Calculated properties

1. O4 Sb1 Ta1 (P21/c): HSE06 hybrid DFT mean atomic volume 14 Å3/atom; vs experiment: O4 Sb1 Ta1 (Pnna): volume 13.37 Å³/atom (diffraction)
2. 3R-silver indium oxide, uniaxial [1-100] strain of -1.2%: PET-OMat-S (machine-learned potential) mean atomic volume 15 Å3/atom; vs experiment: unstrained AgInO2 (R-3m): volume 14.63 Å³/atom (diffraction)
3. Ta-Nb compound Ta4Nb7 (P-1): DFT (PBEsol) mean atomic volume 18 Å3/atom
4. Th-Pd-Pt compound Th4PdPt3 (Pmm2): r2SCAN meta-GGA mean atomic volume 25 Å3/atom
5. C14H13N2O6V (P-1): r2SCAN+rVV10 mean atomic volume 9 Å3/atom
6. Mo1 Nb2 O13 W1 Zr1 (Pm): r2SCAN meta-GGA mean atomic volume 14 Å3/atom
7. InCu2SiS4 (I-42m): PET-MAD-S 1.6 (machine-learned potential) mean atomic volume 20 Å3/atom
8. NiSe5 (Cmmm): r2SCAN+rVV10 mean atomic volume 21 Å3/atom
9. Cu-In compound Cu5In (P-62m): DFT (PBEsol) mean atomic volume 13 Å3/atom
10. Li2TeS3 (Cc): r2SCAN meta-GGA (remark: doubtful: it relaxed to a cell whose proportions differ from the given one's by over 8%) mean atomic volume 21 Å3/atom
11. Mo3 S1 Se7 Sn1 (Pm): rev-vdW-DF2 mean atomic volume 22 Å3/atom
12. Mg-Rh-Pd-Zn compound MgRhPdZn (F-43m): rSCAN mean atomic volume 14 Å3/atom
13. Ba1 Cu2 Se2 Si1 Te2 (C2): r2SCAN meta-GGA mean atomic volume 28 Å3/atom
14. strontium tantalum antimonide (SrTaSb2) (R-3m): mBEEF mean atomic volume 28 Å3/atom
15. Al1 As2 Ga2 Sb5 (R3m): DFT-LDA mean atomic volume 30 Å3/atom
16. thallium indium tin bromide (TlInSn2Br6) (R3): r2SCAN+rVV10 mean atomic volume 34 Å3/atom
17. francium manganese antimonide (FrMnSb) (P4/nmm): SOGGA mean atomic volume 32 Å3/atom
18. potassium sodium hafnium fluoride (KNa2HfF8) (P2/m): r2SCAN meta-GGA mean atomic volume 15 Å3/atom
19. Be1 Cd2 S1 Se2 (Cm): PET-OMat-S+D3(BJ) (machine-learned potential) mean atomic volume 23 Å3/atom
20. La-Co-Ag compound La4CoAg2 (C2/m), under 8 GPa pressure: PET-OMat-S (machine-learned potential) mean atomic volume 24 Å3/atom
21. Y-Zn-Ga compound Y5Zn4Ga (P4/mmm): r2SCAN meta-GGA mean atomic volume 23 Å3/atom
22. Br2 H2 O2 Sr1 Yb1 (P3m1): r2SCAN meta-GGA mean atomic volume 19 Å3/atom
23. Ta-V-W compound Ta5VW6 (Immm): r2SCAN meta-GGA mean atomic volume 16 Å3/atom
24. Hf4Cu2AsP (Pm): r2SCAN meta-GGA mean atomic volume 17 Å3/atom